Within LAK, KLiSn4Cl10 [No. 97] (remark: doubtful: it includes the strain energy of another functional's geometry) is found to have a formation energy of -1.43 eV per atom. Zr2N [No. 58] was studied in MS-PBEl, where its density of states within about 0.2 eV of the Fermi level equals 0.477 states/eV per atom and its energy relative to the P42/mnm structure equals 0.00 meV/atom. Within DFT (LDA), CrVO4-type aluminum phosphate is found to have a volume of 9.4 Å³ per atom. When AlPO4 (P3121) is measured, the volume is 12.89 Å³/atom (diffraction). Within DFT-r2SCAN, Sr3GaN3 [R3m] is found to have a field gradient Vzz (Sr) of -12.0 ×10²¹ V/m², a field gradient's asymmetry (Sr) of 0.82, a quadrupole coupling size (Sr) of 88.6 MHz, a highest NQR line (Sr) of 13.9 MHz, a field gradient Vzz (Ga) of 20.7 ×10²¹ V/m² and a field gradient's asymmetry (Ga) of 0.00. Within DFT-r2SCAN, Ca2Pd4Ge3 [No. 64] is found to have a mean Bader charge (Ca) of 1.39 e, a mean Bader charge (Pd) of -0.65 e and a mean Bader charge (Ge) of -0.06 e. Within DFT-r2SCAN, the (0 0 1) facet of Hg(OH)F (mercury(II) hydroxide fluoride) [No. 19] (Hg termination above OHF, from the bulk band edges) is found to have a surface electron affinity of 4.94 eV. NiRuGe [No. 8] was studied in DFT-r2SCAN, where its unscreened plasma energy of free electrons equals 3.58 eV, its least unscreened plasma energy over polarisations equals 2.72 eV, its lowest plasmon equals 21.72 eV, its plasmonic quality −ε1/ε2 at 633 nm equals 0.09, its sunlight absorbed by an opaque piece equals 40 % and its daylight through a 10 nm film equals 21 %. CsNaB2Cl8 [No. 147] was studied in r2SCAN+rVV10, where its distance to the next valence band equals 0.00 eV. Sr2ZnAl [No. 11] was studied in DFT-r2SCAN, where its states at the Fermi level per eV per atom of its element (Sr 4d) equals 0.58, its states at the Fermi level per eV per atom of its element (Zn 3d) equals 0.007 and its states at the Fermi level per eV per atom of its element (Al 3p) equals 0.51. TlAcTe2 [No. 166] was studied in r2SCAN+rVV10, where its electrons per atom (filled shells, Tl 6s) equals 1.9, its band centre from the valence band top (filled shells, Tl 6s) equals -4.69 eV, its electrons per atom (filled shells, Tl 6p) equals 1.0, its electrons per atom (filled shells, Ac 6d) equals 1.8, its electrons per atom (filled shells, Ac 5f) equals 0.4 and its band centre from the valence band top (filled shells, Ac 5f) equals -2.79 eV. the cubic CuCl (110)/B1 MgO (100) interface was studied in r2SCAN+rVV10, where its work of separation equals 0.25 J/m², its shortest distance across equals 2.91 Å and its interface dipole equals 0.01 eV. Y2Pd3Ag4 [No. 12] was studied in DFT-r2SCAN, where its resistivity times mean free path along worst axis equals 17.7 ×10⁻¹⁶ Ω m². Within BEEF-vdW, Sc2CrNi9 [No. 123] is found to have a magnetic moment of 0.09 μB per atom. Within r2SCAN with HSE06 band edges, F on O's site in La2Ti2SiO9 [C2/m] (site 8j at 0.16 0.26 0.48, in the growth that favours it most) (remark: further charges may be stable) is found to have a formation energy with Fermi level in mid gap of -1.74 eV. Within r2SCAN with HSE06 band edges, Ta2Se on a Si (110) substrate (remark: this method failed its lab check) is found to have an electron barrier of 0.36 eV and a hole barrier of 0.76 eV. Within DFT-r2SCAN, Li2YScPd2Sn2 [P-4m2] is found to have an electron effective mass of 0.53 electron masses. Within DFT (LDA), a neutral Mo-on-Te antisite in Mo2SSe2Te [R3m] (24-atom cell) is found to have a net spin moment of the cell of 1.998 μB and a largest spin moment on one atom of 1.301 μB. NaY(SO4)2 (sodium yttrium sulfate) [No. 11] was studied in DFT-r2SCAN, where its electron mass (along b) equals 1.1 m_e and its electron mass (along a) equals 4.8 m_e. Within G0W0+BSE, 2H-strontium nickelate is found to have an energy of the lowest bright exciton of 3.453 eV and an onset of strong absorption (10 per μm) of 3.251 eV. Within DFT-r2SCAN, Ba5Al5Pb [P-6m2] is found to have a mean phonon frequency (Ba) of 70 cm-1, a mean phonon frequency (Al) of 203 cm-1 and a mean phonon frequency (Pb) of 53 cm-1. Within DFT-r2SCAN, BaMg2Ga2N4 [Cm] is found to have a shear modulus of 82 GPa and a Young's modulus of 203 GPa. Within DFT-r2SCAN, TaV2Mo5 [No. 139] is found to have a density of 10.38 g/cm³, a mean distance to the nearest neighbour of 2.686 Å, a lattice constant a of 4.422 Å, a lattice constant c of 12.47 Å and a mean distance from the V site to its 8 nearest neighbours of 2.679 Å. Hg3OCl2 [No. 2] was studied in DFT-HSE06, where its calculated band gap equals 2.97 eV. Within DFT-r2SCAN, Au3CuAg2 [C2/m] (+3% uniaxial strain along [010]) is found to have a lowest optical phonon at the zone centre (negative if imaginary) of 58.96 cm⁻¹.